Task: estimate the PBE result for CsRb3F4 (space group Pm-3m).
Answer: alloy formation enthalpy from the Fm-3m parent compounds CsF and RbF 12.63 meV per atom

Task: estimate the PBE result for CaMgPd (space group P-62m).
Answer: mass per unit volume 4.16 g/cm3, decomposition energy (negative if stable) 8 meV per atom, cohesion energy 2.98 eV per atom and density of states at the Fermi level 0.39 per eV per atom

Q: What does rSCAN give for InAlO3 (space group P63/mmc) (at 3 GPa)?
A: The direction-averaged hole mass mh (harmonic mean) is 1.487 mₑ.

Q: What does PBEsol give for β1-Ni3Si (+1.6% uniaxial strain parallel to [111])?
A: The ρ0 × λ (∥ c) is 25.83 10⁻¹⁶ Ω m², the E_strained − E_unstrained is 2.965 meV per atom and the axial stress under uniaxial loading (tensile positive) is 5.633 GPa.

Q: What does PBEsol+D3(BJ)+SOC give for CdZnS2 (space group P-4m2) (at 1 GPa)?
A: The CBM effective mass is 0.14 mₑ.

Task: estimate the r²SCAN+U result for MnO2 (space group C2/m) (remark: the magnetic order is undecided).
Answer: max. atomic moment 2.71 Bohr magnetons, magnetization 0.57 T and ferromagnetic stabilization energy relative to the lowest competing magnetic order -5 meV per magnetic atom
Measurements on MnO2 (rutile, P42/mnm) find an ordered moment of 2.34 μB (for Mn, neutron scattering).

Q: What does r2SCAN give for Al2Pt (space group I4/mmm)?
A: The calculated electronic band gap is 0.00 eV.
In experiments on Al2Pt (Fm-3m), the band gap is 0 eV (a metal, no gap).

Task: estimate the PBEsol result for B1 CsCl.
Answer: calculated direct band gap 4.927 eV
Measurements on CsCl (Pm-3m) find a band gap of 8.3 eV.

Task: estimate the AM05 result for TaVMoC2 (space group R3m).
Answer: enthalpy of formation -0.42 eV per atom

Q: What does HSE06 give for AlIn2Ga3As6 (space group P31m) (sheared by +3% between the [11-20] and [0001] axes) (remark: doubtful: the step to a band edge, which was taken from another method's bands, may not hold here)?
A: The calculated electronic band gap is 0.86 eV.

Task: estimate the PBEsol result for AlBPSb (space group P3m1) (P = 9 GPa).
Answer: wavenumber of the lowest-lying optical phonon at the Brillouin zone centre (negative if imaginary) 66.13 1/cm, lattice thermal conductivity at 300 K, averaged over x, y and z 69.99 W/m-K, κL perpendicular to c at 300 K 82.87 W/m-K, lattice thermal conductivity κL along c at 300 K 44.22 W/m-K and κl,avg (300 K, no isotope scattering) 72.41 W/m-K

Task: estimate the PBEsol result for rock-salt AgCl (space group Fm-3m).
Answer: lattice parameter a 5.445 angstrom, mass per unit volume 5.898 g/cm3, ⟨dNN⟩ 2.722 angstrom and mean nearest-neighbour (NN) distance of silver for a coordination number of 6 2.722 angstrom
In experiments on it, a = 5.54 Å (sodium chloride structure, 298 K) and the density is 5.6 g/cm³ (cerargyrite).

Task: estimate the PBE0@PBE result for MgGeN2 (space group R3m) (under biaxial strain of -0.75% in the (0001) plane).
Answer: calculated electronic band gap 2.22 eV
In experiments on MgGeN2 (Pna21), the band gap is 4.28 eV (film, optical transmittance).

Q: What does r²SCAN+U+rVV10 give for CsMg2Cl5 (space group P-62m)?
A: The calculated minimum direct band gap is 5.15 eV.

Q: What does PBEsol give for B2NP (space group P-4m2) (+3% uniaxial strain parallel to [001])?
A: The calculated electronic band gap is 0.40 eV.

Task: estimate the r2SCAN result for HfTaSi (space group Ima2).
Answer: electronic DOS in a window of about ±0.2 eV centered on the Fermi energy 0.496 states/eV per atom